r²SCAN, at 300 K with vibrations run on cubic Mg2Si finished: mean atomic volume at room temperature (r²SCAN, lattice vibrations included) = 21.54 Å³/atom; vs measured: volume 21.22 Å³/atom (diffraction)
r²SCAN+rVV10, at 300 K with vibrations run on AgIn3P2Se2 (No. 115) finished: mean atomic volume at room temperature (r²SCAN, lattice vibrations included) = 26.61 Å³/atom
r²SCAN, at 300 K with vibrations run on Mn2BN (No. 187) finished: mean atomic volume at room temperature (r²SCAN, lattice vibrations included) = 8.02 Å³/atom
r²SCAN, at 300 K with vibrations run on V6SiC3 (P21/m) finished: mean atomic volume at room temperature (r²SCAN, lattice vibrations included) = 10.91 Å³/atom